Simulation summary

* NbCo5PtAl in Amm2: PBEsol+DMFT electronic specific heat coefficient 48.456 mJ/(mol K²)
* Ti4C3 in I4/mmm: PBEsol+DMFT electronic specific heat coefficient 6.580 mJ/(mol K²)
* MoPtAu in Cmmm: PBEsol+DMFT electronic specific heat coefficient 5.682 mJ/(mol K²)
* Co3Cu2 in R-3m, (10-11) surface, 6.4 Å film: PBEsol+DMFT electronic specific heat coefficient 119.10 mJ/(mol K²)
* TiVO4 in I41md: PBEsol+DMFT electronic specific heat coefficient 38.226 mJ/(mol K²)
* Ti3In2 in R-3m, (0001) face, 14.6 Å thick layer: PBEsol+DMFT electronic specific heat coefficient 20.760 mJ/(mol K²)
* La2NiGa10 in I4/mmm, biaxially strained by +2% in the (100) plane: PBEsol+DMFT (remark: doubtful: the k-mesh, or the interpolation on it, may be too coarse) electronic specific heat coefficient 8.11 mJ/(mol K²)
* CoPt in P4/mmm, same cell size and shape as RuPt: PBEsol+DMFT electronic specific heat coefficient 69.56 mJ/(mol K²)
* Co10NiPtAl4 in Imm2, under uniaxial strain of -4.5% in the [100] direction: PBEsol+DMFT electronic specific heat coefficient 142.90 mJ/(mol K²)
* Re3Pt12Ni in P4/mmm: PBEsol+DMFT electronic specific heat coefficient 75.89 mJ/(mol K²)
* FeB-type TiSi, +4.5% shear deformation between [001] and [010]: PBEsol+DMFT electronic specific heat coefficient 1.344 mJ/(mol K²)
* NiSeS in R-3m, sheet, 1 layer: PBEsol+DMFT electronic specific heat coefficient 3.696 mJ/(mol K²)
* Hf2VSi2 in P4/mbm: PBEsol+DMFT electronic specific heat coefficient 6.895 mJ/(mol K²)
* Ir2RhAl4 in P2/m: PBEsol+DMFT electronic specific heat coefficient 7.322 mJ/(mol K²)
* CaNiC in P42/mmc: PBEsol+DMFT electronic specific heat coefficient 3.495 mJ/(mol K²)
* Co2B in I4/mcm, under uniaxial strain of +1% in the [110] direction: PBEsol+DMFT electronic specific heat coefficient 32.19 mJ/(mol K²); vs experiment: unstrained Co2B (I4/mcm): Sommerfeld coefficient 13.401 mJ/(mol K²)
* Ru2Co5Ni3 in P3m1: PBEsol+DMFT electronic specific heat coefficient 133.0 mJ/(mol K²)
* Pd5SnTe2 in I4/mmm, sheet, 1 layer: PBEsol+DMFT electronic specific heat coefficient 7.208 mJ/(mol K²)
* RuIrCu in P4/nmm: PBEsol+DMFT electronic specific heat coefficient 6.345 mJ/(mol K²)
* Pd2Ni2Zn3 in R-3m, (1 0 0) face, 10.0 Å thick layer: PBEsol+DMFT electronic specific heat coefficient 13.720 mJ/(mol K²)
* TiTa2 in I4/mmm: PBEsol+DMFT electronic specific heat coefficient 16.314 mJ/(mol K²)
* ZrPd2Ga in Fm-3m: PBEsol+DMFT electronic specific heat coefficient 6.388 mJ/(mol K²)
* PdPt3Si4 in Pm: PBEsol+DMFT electronic specific heat coefficient 4.800 mJ/(mol K²)
* Ni2ZnGe in Fm-3m: PBEsol+DMFT electronic specific heat coefficient 4.744 mJ/(mol K²)
* VAl8 in I4/mmm: PBEsol+DMFT electronic specific heat coefficient 24.849 mJ/(mol K²)
* HfZrIrNi in F-43m: PBEsol+DMFT electronic specific heat coefficient 8.124 mJ/(mol K²)
* RhPt in P4/nmm: PBEsol+DMFT electronic specific heat coefficient 9.152 mJ/(mol K²)
* Co2ZrSi2 in I4/mmm, biaxially strained by -1.5% in the (100) plane: PBEsol+DMFT electronic specific heat coefficient 8.275 mJ/(mol K²)
* C6H8Cl6Cu2N4 in P-1, biaxially strained by -1.6% in the (001) plane: PBEsol+DMFT (remark: not the ground state) electronic specific heat coefficient 34.58 mJ/(mol K²)
* SrCo2GeP in Fmm2, ordered I4mm structure: PBEsol+DMFT electronic specific heat coefficient 8.840 mJ/(mol K²)
* 3R-NbS2 in R3m, biaxially strained by +0.5% in the (0001) plane: PBEsol+DMFT electronic specific heat coefficient 7.650 mJ/(mol K²); vs experiment: NbS2 (P63/mmc): Sommerfeld coefficient 18.39 mJ/(mol K²) (below 10 K, from the heat capacity, on a polycrystal)
* Al3NbMo4 in P4/mmm: PBEsol+DMFT electronic specific heat coefficient 12.016 mJ/(mol K²)